Pd2Si (P-62m)
functional: r2SCAN meta-GGA
plasma energy (a): 4.2 eV
plasma energy (c): 5.1 eV
measured: plasma energy = 2.8 eV (Drude fit to optical constants)

C8H7CoN3O2S2 (P-1)
functional: r²SCAN+rVV10
elastic constant (C24): 0.5 GPa
elastic constant (C25): 0.4 GPa
elastic constant (C26): 4.1 GPa
elastic constant (C34): 0.4 GPa
elastic constant (C35): 3.6 GPa
elastic constant (C36): -4.8 GPa

Ba2Be2HfO6 (R-3m, no. 166)
functional: r2SCAN meta-GGA
energy above hull: 34 meV/atom
cohesive energy: 6.42 eV/atom
density: 6.41 g/cm³
formation energy with spin-orbit coupling: -3.232 eV/atom

Nb2AgC (R-3m)
functional: r2SCAN meta-GGA
volume: 15 Å³/atom

CaTi5O11 (Pnma)
functional: r2SCAN meta-GGA
rms displacement at 298 K (O, a): 0.079 Å
rms displacement at 298 K (O, b): 0.088 Å
rms displacement at 298 K (O, c): 0.088 Å

K2CuSi4O10 (P21/m)
functional: r²SCAN shifted to the HSE06 gap
refractive index at long wavelengths: 1.53
electronic permittivity: 2.35
refractive index at 589 nm: 1.54
birefringence at long wavelengths: 0.040
birefringence at 589 nm: 0.044
Abbe number: 70

Y4Mg3Ni (P4/mmm, no. 123)
functional: r2SCAN meta-GGA
shear modulus: 22.0 GPa
Young's modulus: 57.5 GPa
Poisson ratio: 0.31
density: 3.99 g/cm³
hydrostatic bulk modulus: 48.6 GPa
universal anisotropy index: 1.8

Pb2SrCaTe4 (P2/m, no. 10)
functional: HSE06 hybrid DFT
lattice constant a: 8.006 Å
lattice constant b: 4.622 Å
lattice constant c: 8.039 Å
density: 6.228 g/cm³
mean distance to the nearest neighbour: 3.257 Å
β of the conventional cell: 109.4 °

vacancy-ordered double perovskite Cs2ZrCl6
functional: r²SCAN+rVV10
magnetic moment: 0.0 μB/atom

Zr2TiNi4Sb4 (I-42m, no. 121)
functional: r2SCAN meta-GGA
remark: without LO-TO splitting
highest zone-center phonon: 256 cm-1

PbIn2O5 (Cmcm, no. 63), (1 1 0) surface plane
functional: r²SCAN+rVV10
surface ionization energy: 6.7 eV

Si31C33 (P-43m, no. 215)
functional: HSEsol
formation energy: -0.3 eV/atom

Ti8GeSi7 (P-1, no. 2)
functional: r2SCAN meta-GGA
elastic constant (C45): -26.5 GPa
elastic constant (C46): 0.0 GPa
elastic constant (C56): 0.1 GPa

forsterite (Mg2SiO4)
functional: DFT-LDA
elastic constant C33: 338 GPa
elastic constant C44: 82.8 GPa
elastic constant C66: 70.4 GPa

Al2NP (Cm, no. 8), under uniaxial strain of -2% in the [100] direction
functional: r2SCAN meta-GGA
longest distance from P to its first shell of neighbours: 2.353 Å
mean transverse strain: 0.443 %

Pb2VO(SeO3)3 (P21/c, no. 14)
functional: r²SCAN+U
field gradient Vzz (V): 1.07 ×10²¹ V/m²
field gradient's asymmetry (V): 0.37
quadrupole coupling size (V): 1.34 MHz
highest NQR line (V): 0.284 MHz

Au(001) in contact with S-terminated Ti2SC(0001)
functional: r²SCAN+rVV10
work of separation: 1.44 J/m²
work of adhesion (at most twice the metal's surface energy): 1.44 J/m²
contact angle: 88 degrees
spacing: 2.42 Å

ZrFe5Si3 (P21/m, no. 11), double counting: fixed, bands: r2scan, kelvin: 600
functional: r²SCAN+DMFT at 600 K with a fixed double counting, paramagnetic
paramagnet's gap by DMFT: 0.0 eV
paramagnet's largest lasting local moment along one axis by DMFT: 1.45 μB
largest instantaneous local moment along one axis by DMFT: 2.12 μB

BaGa2O4 (P6322, no. 182)
functional: r²SCAN shifted to the HSE06 gap
refractive index at 589 nm (across c): 1.78
refractive index at 589 nm (along c): 1.76

B3AsPSb (Cm, no. 8)
functional: DFT-LDA
energy of mixing from B3As2Sb and B3P2Sb in the Imm2 structure: 2.389 meV/atom

NiPt5Sb (P4/mmm)
functional: r2SCAN meta-GGA
sizes of spin moments (with spin-orbit coupling, Ni): 1.04 μB

Sr3Al4O9 (P-1, no. 2)
functional: r2SCAN meta-GGA
mean on site force constant (Sr): 121 N/m
mean on site force constant (Al): 465 N/m
mean on site force constant (O): 250 N/m

Au3Ge (Pm-3m, no. 221)
functional: vdW-DF3-opt2
lowest optical phonon at the zone centre (negative if imaginary): 48.58 cm⁻¹

ZrCrP (P4/nmm, no. 129)
functional: r2SCAN meta-GGA
colour CIELAB (L*): 77
colour CIELAB (a*): -2
colour CIELAB (b*): 2
colour CIELAB (C*): 3

Cu2Sc2O5 (Pna21)
functional: r²SCAN+U
bulk modulus: 156 GPa

C12H14Cl2Te (P-1)
functional: r²SCAN+rVV10
formation energy: -0.1 eV/atom

Ca4CeN4 (C2/m)
functional: r2SCAN meta-GGA
rms displacement at 298 K (Ca, a): 0.084 Å
rms displacement at 298 K (Ca, b): 0.083 Å
rms displacement at 298 K (Ca, c): 0.081 Å
rms displacement at 298 K (Ce, a): 0.073 Å
rms displacement at 298 K (Ce, b): 0.062 Å
rms displacement at 298 K (Ce, c): 0.074 Å

CsCo2SbBr8 (R-3, no. 148), 121Sb nuclear gamma resonance (NGR) spectrum
functional: r²SCAN+rVV10
isomer shift against InSb (Sb): -9.56 mm/s
quadrupole coupling (Sb): 0.14 mm/s
field gradient Vzz (Sb): -0.33 ×10²¹ V/m²
field gradient's asymmetry (Sb): 0.00

CaLa2Ni6Pt3 (R-3m, no. 166)
functional: r2SCAN meta-GGA
electrons per atom (filled shells, Pt 5d): 9.1
band centre from the Fermi level (filled shells, Pt 5d): -3.53 eV

amorphous InGaZnO4, Ge on Ga's site
functional: HSE06 hybrid DFT
remark: this method missed its lab check; a learned potential made the glass; only 2 of 6 sites gave a value
standard deviation over sites of the vertical level above valence band (charge -1 to 0): 0.44 eV

RbCaVF6 (Imma, no. 74)
functional: r²SCAN+U shifted to the HSE06 gap
refractive index at 589 nm (along a): 1.44
refractive index at 589 nm (along b): 1.49
refractive index at 589 nm (along c): 1.49

CsRbK2Au2Sb2 (Pm, no. 6), -1% biaxial strain parallel to (001)
functional: r2SCAN meta-GGA
lowest optical phonon at the zone centre (negative if imaginary): 33.96 cm⁻¹